Simulation summary

crystal & space group & case & method & remark & result & experiment \\
\hline
Sr$_3$MgCoO$_6$ & #15 & - & DFT-HSE06 & - & maximum absolute site-projected moment within Co spheres 1.06 Bohr magnetons & - \\
SrGaSn & P63/mmc & (0001) surface & DFT-r2SCAN & - & surface energy 0.80 J/m² & - \\
BaRu$_3$O$_{12}$ & #161 & - & DFT-HSE06 & - & computed bandgap E$_g$ for a single spin orientation 4.01 eV & - \\
Ga2S3 & C2221 & - & r2SCAN+rVV10 & - & mean atomic volume 21.3 A^3/atom & Ga2S3 (Cc): volume = 21.34 Å³/atom (294 K, diffraction) \\
chromium selenide bromide & #156 & - & r2SCAN+rVV10 & - & m$_e$* in the ab plane 0.86 m0; effective mass of electrons along the crystallographic c axis 1.2 m0 & - \\
CaSc$_2$Ir$_3$ & #123 & - & DFT-PBEsol & - & lowest q = 0 optical phonon frequency ν$_{opt}$ (minus sign if imaginary) 77.49 cm^-1 & - \\
LaCoAl$_4$ & #51 & - & DFT-r2SCAN & - & interband imaginary permittivity ε″ at 0.5 eV 20; interband imaginary permittivity ε″ at 0.75 eV 22; interband imaginary permittivity ε″ at 1 eV 29; interband imaginary permittivity ε″ at 1.25 eV 42; interband imaginary permittivity ε″ at 1.5 eV 41; interband imaginary permittivity ε″ at 2 eV 27 & - \\
La$_5$Ni$_6$In$_{11}$ & #65 & - & DFT-r2SCAN & metallic, and in good metals electrons carry most of the heat & B/G 1.94; longitudinal elastic wave velocity (v$_l$) 4.12 km s⁻¹; S-wave velocity V$_S$ 2.28 km s⁻¹; average sound speed v$_{avg}$ 2.54 km s⁻¹; Debye characteristic temperature 270 K; minimum phonon thermal conductivity 0.62 W m⁻¹ K⁻¹ & - \\
TaTeSe & #11 & - & r2SCAN+rVV10 & - & product of resistivity and electron mean free path along the least favourable axis 48.2 ×10⁻¹⁶ Ω m² & - \\
cubic AlP(110) covered by tetragonal Sm$_2$O$_2$Te(101) & - & - & r2SCAN+rVV10 & - & work of separation 0.835 J/m²; minimum atom–atom distance between film and substrate 1.78 Å; dipole-induced potential shift at the interface -2.38 eV & - \\
palladium selenite & #11 & 300 K & r2SCAN+rVV10 & - & third- to second-order force ratio F$_3$/F$_2$ in percent at classical thermal displacements 15; four-phonon scattering as a percentage of all scattering of heat-carrying phonons 7; wave-like tunneling share of κ$_L$ in percent 1 & - \\
Pt$_3$CrO$_8$ & #186 & - & DFT-r2SCAN & - & percent expansion of the a axis for 1% volume expansion 0.18; Δc/c (%) per 1% ΔV/V 0.64 & - \\
MgSiAsP & I212121 & Nb on Si's site & DFT-HSE06 & - & (0/+1) donor level above the valence band 0.76 eV; (0/+1) donor level below the conduction band 1.13 eV; (-1/0) acceptor level above the valence band 1.72 eV; (-1/0) acceptor level below the conduction band 0.17 eV & - \\
Ag$_2$ZrTeO$_6$ & #148 & hole transport & HSE06 + spin-orbit coupling & - & peak thermoelectric power factor per relaxation time at room temperature 18 ×10¹⁰ W/(m K² s); peak thermoelectric power factor per relaxation time at 600 K 23 ×10¹⁰ W/(m K² s); peak thermoelectric power factor per relaxation time at 900 K 23 ×10¹⁰ W/(m K² s) & - \\
ordered ZnSe$_{0.8}$Te$_{0.2}$ & #44 & - & DFT (LDA) & - & hole effective mass m$_h$* harmonically averaged over directions 0.217 m0 & - \\
BaLa2O4 & Cmcm & holes & r2SCAN + spin-orbit coupling & - & S at carrier concentration 1e+18 cm⁻³ and T = 300 K 721 μV/K; S at carrier concentration 1e+19 cm⁻³ and T = 300 K 523 μV/K; S at carrier concentration 1e+20 cm⁻³ and T = 300 K 327 μV/K; S at carrier concentration 1e+21 cm⁻³ and T = 300 K 143 μV/K & - \\
Y$_4$RuTe$_3$ & #65 & - & r2SCAN+rVV10 & - & 5p-projected electron count per Te site in the occupied bands 4.6; tellurium 5p band centre (filled states only, Fermi level at zero) -3.84 eV & - \\
CuZnV$_2$O$_7$ & #5 & (001) surface plane, top layer Zn, then O, from the bulk band edges & DFT-r2SCAN & - & surface ionization potential 6.41 eV & - \\
NbSeCl$_3$ & #13 & - & r2SCAN+rVV10 & - & mean net atomic charge of Nb from Bader analysis 1.91 e; mean net atomic charge of Se from Bader analysis -0.19 e; mean net atomic charge of Cl from Bader analysis -0.57 e & - \\
C$_{12}$H$_8$N$_6$O$_2$S & #15 & - & r2SCAN+rVV10 & - & 2p-projected electron count per N site in the occupied bands 3.1; occupied N 2p band centre relative to the VBM -4.55 eV; 3p-projected electron count per S site in the occupied bands 1.4; occupied S 3p band centre relative to the VBM -8.13 eV & - \\
La4Ti9Si4O30 & C2/m & - & DFT-HSE06 & - & maximum absolute site-projected moment within Ti spheres 0.70 Bohr magnetons & - \\
ζ′-Au$_5$Sn & - & -1.5% (0001) biaxial strain & DFT-HSE06 & - & mean in-plane stress (negative in compression) -2.967 GPa & - \\
Ag$_2$ScGaSSe$_3$ & #1 & - & DFT-PBEsol & - & longitudinal acoustic velocity (polycrystalline average) 3.744 km s⁻¹; shear sound speed (polycrystalline) 1.497 km s⁻¹; Θ$_D$ (elastic) 173.9 K & - \\
K$_3$Zn$_2$F$_7$ & #139 & +2.4% (100) biaxial strain & r2SCAN50 & - & computed direct band gap 11.86 eV & - \\